DFT results

| Crystal | Space group | Case | Method | Remark | Result | experimental value |
|---|---|---|---|---|---|---|
| inverse spinel Mg₂SnO₄ | Imma | Al incorporated on the Mg sublattice, site 4c at 0.25 0.25 0.25, in the growth that favours it most | r2SCAN with HSE06 band edges | - | formation energy at the VBM for charge state +1 -2.88 eV; formation energy at the VBM for charge state 0 1.53 eV | - |
| TlCu2TaS4 | Ama2 | electrons | r2SCAN+SOC | - | maximum S²σ/τ at 300 K for abs(S) ≥ 100 μV/K 7.0 ×10¹⁰ W/(m K² s) | - |
| MgAl2Se2S2 | P2 | - | r2SCAN+D3(BJ)-ATM | - | mean atomic volume 23.2 Å^3/atom | - |
| malayaite (CaSnSiO₅) | - | - | B3LYP | - | static dielectric constant 16.1 | static permittivity = 11.4 (polycrystal, microwave dielectric measurement) |
| TiNbCAs | P6̄m2 | (112̄0)-oriented surface, 4.9 Å film | PBEsol | - | calculated bandgap energy 0.00 eV | - |
| Ruddlesden-Popper Ba2SnO4 | I4/mmm | +3% shear strain between [001] and [100] | PBEsol | without LO-TO splitting | highest optical phonon frequency at Γ 601 cm^-1 | - |
| Cu₂ZnGeSe₂S₂ | Pmn2₁ | Al incorporated on the Ge sublattice | r2SCAN with HSE06 band edges | - | (0/-1) CTL above the VBM 0.06 eV; (0/-1) CTL below the CBM 1.40 eV | - |
| Y₃GaO₆ | R3̄ | temperature: 300 | r2SCAN | - | c-axis lattice thermal conductivity at 300 K from the Boltzmann transport equation with r2SCAN 7.48 W/m-K | - |
| NaTl₃In₂Br₆ | C2/m | - | HSE06 | - | calculated smallest direct gap 2.45 eV; calculated band gap with SOC 2.29 eV; calculated spin-orbit-corrected direct band-gap energy 2.32 eV | - |
| Cu₃(TeO₃)Cl₃ | P1̄ | - | r2SCAN | - | bulk modulus B 36 GPa | - |
| Rb₂NiBr₄Cl₂ | I4/mmm | Co incorporated on the Ni sublattice, 1 in 4 | r2SCAN+rVV10 | - | calculated E_gap (HOMO-LUMO) 0.000 eV | - |
| RhPdZn₄ | C2/m | - | r2SCAN | - | Rh 4d contribution to N(EF) in states per eV per Rh atom 0.43; Pd 4d contribution to N(EF) in states per eV per Pd atom 0.12; Zn 3d contribution to N(EF) in states per eV per Zn atom 0.008 | - |
| Ge(TeO₃)₂ | P2₁/c | Sb incorporated on the Te sublattice | r2SCAN with HSE06 band edges | further charges may be stable | number of unpaired electrons (q = +3) 2; number of unpaired electrons (q = 0) 1; number of unpaired electrons (q = -1) 0.00 | - |
| Th₂CH₂ | P3̄m1 | - | r2SCAN | - | imaginary part of the dielectric constant due to interband transitions at 0.5 eV 18; imaginary part of the dielectric constant due to interband transitions at 0.75 eV 23; imaginary part of the dielectric constant due to interband transitions at 1 eV 21; imaginary part of the dielectric constant due to interband transitions at 1.25 eV 17; imaginary part of the dielectric constant due to interband transitions at 1.5 eV 15; imaginary part of the dielectric constant due to interband transitions at 2 eV 9.2 | - |
| TlZnGaO₄ | R3m | - | r2SCAN | - | density 7.83 g/cm^3; signed distance to the hull of all other phases (positive above) 41 meV per atom; E_coh 4.02 eV/atom | - |
| Ir₂O₃ | Pm | - | r2SCAN | - | mean atomic volume 11.1 Å^3/atom | - |